Simulation summary

Q: What does DFT-PBEsol give for As1 Na3 Sb2 Sr3 (P6̄2m, hexagonal) (cell parameters taken from Na₃Ba₃AsSb₂)?
A: The lowest optical-branch frequency at the BZ center (negative for an imaginary mode) is 65.41 1/cm.

Task: estimate the PET-OMat-S (machine-learned potential) result for Ag1 Au2 In2 Ni1 (C2, monoclinic).
Answer: lowest optical-branch frequency at the BZ center (negative for an imaginary mode) 27.18 1/cm

Task: estimate the DFT-r2SCAN result for C1 Sn7 (P4̄3m, cubic).
Answer: lowest optical-branch frequency at the BZ center (negative for an imaginary mode) 44.48 1/cm

Task: estimate the DFT-r2SCAN result for Mo3 Nb2 (C2/m, monoclinic).
Answer: lowest optical-branch frequency at the BZ center (negative for an imaginary mode) 148.7 1/cm

Q: What does DFT-HSE06 give for Rh3 Sc1 (Pm3̄m, cubic) (cell parameters taken from TaRh₃)?
A: The lowest optical-branch frequency at the BZ center (negative for an imaginary mode) is 179.2 1/cm.

Q: What does DFT-PBEsol give for Ti3AlC (Pm-3m) (+2.4% biaxial strain in the (001) plane, other dimensions held)?
A: The lowest optical-branch frequency at the BZ center (negative for an imaginary mode) is 210.7 1/cm.

Task: estimate the SevenNet-l3i5 (machine-learned potential) result for Ag1 B1 Hg2 S2 Se2 (Pmn2₁, orthorhombic).
Answer: lowest optical-branch frequency at the BZ center (negative for an imaginary mode) 18.26 1/cm

Q: What does MACE-MPA-0 (machine-learned potential) give for Au1 Ba1 Sb1 Sr1 (F4̄3m, cubic)?
A: The lowest optical-branch frequency at the BZ center (negative for an imaginary mode) is 45.42 1/cm.

Task: estimate the DFT-PBEsol result for ordered Mg₀.₂₅Cd₀.₇₅S (P3m1, trigonal) (+1.5% uniaxial strain parallel to [0001]).
Answer: lowest optical-branch frequency at the BZ center (negative for an imaginary mode) 35.11 1/cm, one-third of the trace of the high-frequency dielectric tensor 5.620 and zero-frequency electronic refractive index (directional average) 2.371

Task: estimate the vdW-DF-cx result for HgScAu2Si2 (P-6m2).
Answer: lowest optical-branch frequency at the BZ center (negative for an imaginary mode) 82.74 1/cm

Task: estimate the DFT-HSE06 result for Pd3 V1 (Pm3̄m, cubic) (remark: doubtful).
Answer: lowest optical-branch frequency at the BZ center (negative for an imaginary mode) 122.9 1/cm

Task: estimate the DFT-HSE06 result for Cu2 Pt3 (P3̄m1, trigonal).
Answer: lowest optical-branch frequency at the BZ center (negative for an imaginary mode) 36.30 1/cm

Task: estimate the optB88-vdW result for V1 W2 (I4/mmm, tetragonal).
Answer: lowest optical-branch frequency at the BZ center (negative for an imaginary mode) 158.0 1/cm

Q: What does DFT-HSE06 give for Co1 F6 Sn1 (R3̄, rhombohedral)?
A: The lowest optical-branch frequency at the BZ center (negative for an imaginary mode) is 86.41 1/cm.

Q: What does DFT-r2SCAN give for Ag2 Ge1 S3 (Cc, monoclinic) (biaxially strained by -1% in the (010) plane)?
A: The lowest optical-branch frequency at the BZ center (negative for an imaginary mode) is 16.78 1/cm.

Task: estimate the PET-OMat-S (machine-learned potential) result for Co1 Ni2 Ru2 (Immm, orthorhombic).
Answer: lowest optical-branch frequency at the BZ center (negative for an imaginary mode) 113.8 1/cm

Task: estimate the vdW-DF-cx result for Au1 Br1 Rb2 (Fm3̄m, cubic) (cell parameters taken from Cs₂AuBr).
Answer: lowest optical-branch frequency at the BZ center (negative for an imaginary mode) 49.27 1/cm

Task: estimate the PET-OMat-S (machine-learned potential) result for Al3 In2 P2 Sb3 (R3m, rhombohedral) (at 2 gigapascals).
Answer: lowest optical-branch frequency at the BZ center (negative for an imaginary mode) 29.76 1/cm

Q: What does DFT-HSE06 give for CsCl-type RhIn (biaxially strained by +1.6% in the (110) plane)?
A: The lowest optical-branch frequency at the BZ center (negative for an imaginary mode) is 150.8 1/cm.

Q: What does DFT-PBEsol give for Bi1 Ga2 Sr1 (P4/mmm, tetragonal)?
A: The lowest optical-branch frequency at the BZ center (negative for an imaginary mode) is -25.73 1/cm.

Q: What does EAM (force field) give for Au3Ag8 (C2/m)?
A: The lowest optical-branch frequency at the BZ center (negative for an imaginary mode) is 46.12 1/cm.

Q: What does MACE-MPA-0 (machine-learned potential) give for N3 Ta1 V2 (P4/mmm, tetragonal) (cell parameters taken from TaNb₂N₃)?
A: The lowest optical-branch frequency at the BZ center (negative for an imaginary mode) is -247.9 1/cm.

Q: What does DFT-HSE06 give for CoP2O6 (P-31m) (on the lattice of CoAs2O6)?
A: The lowest optical-branch frequency at the BZ center (negative for an imaginary mode) is 116.0 1/cm.

Task: estimate the DFT (LDA) result for ordered ZnSe₀.₅Te₀.₅ (P3m1, trigonal).
Answer: lowest optical-branch frequency at the BZ center (negative for an imaginary mode) 45.10 1/cm

Q: What does DFT (LDA) give for L12 TaRh₃ (Pm3̄m, cubic) (-2.4% uniaxial strain parallel to [110])?
A: The lowest optical-branch frequency at the BZ center (negative for an imaginary mode) is 131.4 1/cm.

Task: estimate the DFT-r2SCAN result for Al1 N1 (P4₂/mnm, tetragonal) (biaxially strained by -2% in the (110) plane).
Answer: lowest optical-branch frequency at the BZ center (negative for an imaginary mode) 115.8 1/cm, direction-averaged lattice contribution to the thermal conductivity at 300 K 269.0 W m-1 K-1, lattice thermal conductivity κ⊥ (normal to c) at 300 K 232.7 W m-1 K-1, κph ∥ c at 300 K 341.5 W m-1 K-1 and isotropic average of the lattice thermal conductivity tensor at 300 K in the absence of isotopic disorder 269.3 W m-1 K-1
When unstrained Al1 N1 (2H, P63mc) is measured, the thermal conductivity is 2.85 W/(cm K). When unstrained Al1 N1 (P63mc) is measured, the thermal conductivity is 285 W/(m K) (295 K) and the thermal conductivity is 170 W/(m K) (manufacturer's data).

Q: What does rVV10 give for C₂₂H₈S₆ (P1̄, triclinic) (at 0.5 gigapascals) (remark: doubtful: the cell isn't fully relaxed)?
A: The lowest optical-branch frequency at the BZ center (negative for an imaginary mode) is 29.17 1/cm.

Task: estimate the SevenNet-0 (machine-learned potential) result for Al1 As2 Ga3 Sb2 (R3m, rhombohedral).
Answer: lowest optical-branch frequency at the BZ center (negative for an imaginary mode) 38.20 1/cm

Task: estimate the DFT-PBEsol result for 6H-ZnS (P63mc) (at 3 GPa).
Answer: lowest optical-branch frequency at the BZ center (negative for an imaginary mode) 40.95 1/cm, one-third of the trace of the high-frequency dielectric tensor 6.077, zero-frequency electronic refractive index (directional average) 2.465 and optical birefringence (extraordinary minus ordinary) 0.011
In the lab, ZnS (phase not stated) at ambient pressure shows an electronic permittivity of 5.1 and a refractive index of 2.356 (Ag-activated). In the lab, ZnS (wurtzite, P63mc) at ambient pressure shows a size of the birefringence of 0.02.

Task: estimate the DFT-r2SCAN result for GaIn4As5 (Cm).
Answer: lowest optical-branch frequency at the BZ center (negative for an imaginary mode) 50.68 1/cm

Q: What does DFT-HSE06 give for Ba2 Ge1 Zn1 (Fm3̄m, cubic) (cell parameters taken from Ba₂ZnSn)?
A: The lowest optical-branch frequency at the BZ center (negative for an imaginary mode) is 53.62 1/cm.

Task: estimate the DFT-PBEsol result for BaCaIr2Ge6 (Amm2) (at 12 GPa).
Answer: lowest optical-branch frequency at the BZ center (negative for an imaginary mode) 78.33 1/cm